At the GGA-PBEsol level, CFTS in Fmm2, No. 42 shows a maximum spin magnetic moment on a single atom of 2.828 Bohr magnetons.
According to GGA-PBEsol, Zn4Mg12Te15I in R3m, No. 160 (remark: doubtful) has a maximum spin magnetic moment on a single atom of 0.001 Bohr magnetons.
According to GGA-PBE, Pb16Al12Mn in Cm, No. 8 has a maximum spin magnetic moment on a single atom of 3.350 Bohr magnetons.
According to GGA-PBE, Bi2FeRb4 in P6_3/mmc, No. 194 has a maximum spin magnetic moment on a single atom of 3.120 Bohr magnetons.
According to PBE+D3(BJ), Bi2MnSe2Te2 in P1, No. 1 has a maximum spin magnetic moment on a single atom of 4.147 Bohr magnetons.
According to r2SCAN meta-GGA, Al2Fe4WV in P4/mmm, No. 123 (1 + 1 superlattice) has a maximum spin magnetic moment on a single atom of 0.374 Bohr magnetons.
At the GGA-PBEsol level, a neutral Cu interstitial in AgBiMo2O8 in I-4 (24-atom cell) shows a maximum spin magnetic moment on a single atom of 0.114 Bohr magnetons.
According to r2SCAN meta-GGA, AlTiPr2O6 in R-3, No. 148 (+0.5% uniaxial strain along [0001]) has a maximum spin magnetic moment on a single atom of 2.141 Bohr magnetons.
At the GGA-PBE level, a (100)-oriented film of Ag3Ni2 (about 8 Å thick, with Au for the outermost Ag) shows a maximum spin magnetic moment on a single atom of 0.385 Bohr magnetons.
At the WC level, ZnCoTe2 in P-4m2, No. 115 shows a maximum spin magnetic moment on a single atom of 1.756 Bohr magnetons.
At the rev-vdW-DF2 level, a two-dimensional structure of vanadium ditelluride (two layers, turned 180°, Te over V) shows a maximum spin magnetic moment on a single atom of 0.930 Bohr magnetons.
According to GGA-PBE, Hf3ZrV2 in Fd-3m has a maximum spin magnetic moment on a single atom of 0.000 Bohr magnetons.
At the DFT-LDA level, chromium(III) chloride in P3_212, No. 153 shows a maximum spin magnetic moment on a single atom of 2.934 Bohr magnetons. In experiments on it, the ordered moment is 2.82 μB (for Cr, 4.2 K).
At the DFT-LDA level, NiCoBr4 in C2/m, No. 12 shows a maximum spin magnetic moment on a single atom of 2.087 Bohr magnetons.
At the WC level, TiNbO4 in P4/mmm, No. 123 shows a maximum spin magnetic moment on a single atom of 0.426 Bohr magnetons.
At the DFT-LDA level, MnPS3 in C2/m (+0.75% uniaxial strain along [010]) shows a maximum spin magnetic moment on a single atom of 4.525 Bohr magnetons. In experiments on unstrained MnPS3 (monoclinic layered, antiferromagnetic, C2/m), the ordered moment is 4.43 μB (for Mn, neutron powder diffraction).
At the GGA-PBEsol level, the (1 0 0) facet of chromium niobate in I-4m2, No. 119 (3.9 Å film) shows a maximum spin magnetic moment on a single atom of 2.210 Bohr magnetons.
At the vdW-DF-cx+U level, V2GdLaO6 in P4/mmm, No. 123 (remark: not the ground state) shows a maximum spin magnetic moment on a single atom of 6.907 Bohr magnetons.
At the GGA-PBEsol level, N substituting for O (site 4 of 4) in YScSi2O7 in C2 (4.76% N) (remark: doubtful) shows a maximum spin magnetic moment on a single atom of 0.521 Bohr magnetons.
At the GGA-PBEsol level, the (0001) facet of A-type gadolinium oxide (17.5 Å film) shows a maximum spin magnetic moment on a single atom of 6.778 Bohr magnetons.
At the vdW-DF-C09 level, NiBrI in R3m, No. 160 (+4.5% biaxial strain in the (0001) plane, other dimensions held) shows a maximum spin magnetic moment on a single atom of 1.302 Bohr magnetons.
According to r2SCAN meta-GGA, Ni4FeCdO8 in F-43m, No. 216 has a maximum spin magnetic moment on a single atom of 3.900 Bohr magnetons.
At the GGA-PBE level, Ni3V3Sb4 in I-4, No. 82 shows a maximum spin magnetic moment on a single atom of 1.720 Bohr magnetons.
According to GGA-PBE, MoPO5 in P4/n, No. 85 has a maximum spin magnetic moment on a single atom of 0.817 Bohr magnetons.
According to RPBE, a sheet of VSSe (on the lattice of TiSSe) has a maximum spin magnetic moment on a single atom of 1.113 Bohr magnetons.
According to PBE+U, NiCrCu2O4 in P2/c, No. 13 has a maximum spin magnetic moment on a single atom of 2.920 Bohr magnetons.
At the rVV10 level, Al2GaTiSb4 in P-4m2, No. 115 shows a maximum spin magnetic moment on a single atom of 0.814 Bohr magnetons.
According to r2SCAN meta-GGA, manganese sulfide in R-3m, No. 166 has a maximum spin magnetic moment on a single atom of 4.166 Bohr magnetons. In experiments on MnS (α, Fm-3m), the ordered moment is 5 μB (for Mn, 4.2 K).
At the GGA-PBE level, Al2FeLa3O9 in P-3m1, No. 164 (+5.4% shear strain between [1-100] and [11-20]) (remark: doubtful) shows a maximum spin magnetic moment on a single atom of 3.950 Bohr magnetons and an E(ε) − E(0) of 10.12 meV atom⁻¹.
According to PBE+U, FeCaNaF6 in P-31c, No. 163 has a maximum spin magnetic moment on a single atom of 4.430 Bohr magnetons.
According to PBE+U, VLaLiO4 in P4/nmm, No. 129 has a maximum spin magnetic moment on a single atom of 0.990 Bohr magnetons.
According to PBE+U, Gd5Ru3Ga2 in I213 has a maximum spin magnetic moment on a single atom of 6.950 Bohr magnetons.